DFT results

formula  space group  case  functional  remark  result  measured
B1 lanthanum phosphide  -  -  DFT (PBE)  doubtful  near-Fermi-level density of states (DOS, window half-width ≈ 0.2 eV) 0.082 states/eV per atom  -
trigonal silicon carbide  P3m1, #156  biaxially strained by -1.5% in the (0001) plane  DFT (PBEsol)  -  ε⊥ (normal to the (0001) plane) 0.341 %  -
MgZnSi2O6  R-3  -  r2SCAN meta-GGA  -  high-frequency dielectric constant 2.38  -
tetragonal Si2 Th1 V2(112) surface  I4/mmm, #139  -  r2SCAN meta-GGA  -  surface energy γ 1.82 J/m²  -
rock-salt scandium bismuthide  Fm3̄m, #225  -  DFT (PBEsol)  -  mean atomic volume 26.2 Å3/atom  -
cubic Ge1 Hf1 Ni1  F4̄3m, #216  same cell size and shape as HfNiSn  DFT (PBE)  -  calculated Eg 0.47 eV  -
NaAuF4  I4/mcm  -1% biaxial strain in the (110) plane  DFT (PBE)  -  mean atomic volume 14.8 Å3/atom  unstrained NaAuF4 (I4/mcm): volume 13.90 Å³/atom (diffraction)
Hf2ZrSe6  C2/m  sheet, 2 layers  PET-MAD-S 1.6+D3(BJ) (machine-learned potential)  -  cleaving energy 0.34 J/m²  -
TiTcSi2  Pmc21  -  r2SCAN meta-GGA  -  mean atomic volume 13.8 Å3/atom  -
monoclinic F19 Ge3 Hg4 Rb3  C2/m, #12  -  HSE06 hybrid DFT  -  magnetic moment per atom 0.00 Bohr magnetons per atom  -
hexagonal Na1 P1 Sr1  P6̄2m, #189  -  DFT (PBE)  -  magnetic moment per atom 0.00 Bohr magnetons per atom  -
hexagonal Ru3 Th7  P6₃mc, #186  -  r2SCAN meta-GGA  -  magnetic moment per atom 0.00 Bohr magnetons per atom  -